Simulation summary

compound; space group; theory; volume [Å³ per atom]; measured
Co2AlSn2; P-3m1; r2SCAN; 16; -
Zr3N4; C2/m; r2SCAN-L; 14; Zr3N4 (I-43d): volume = 10.94 Å³/atom (diffraction)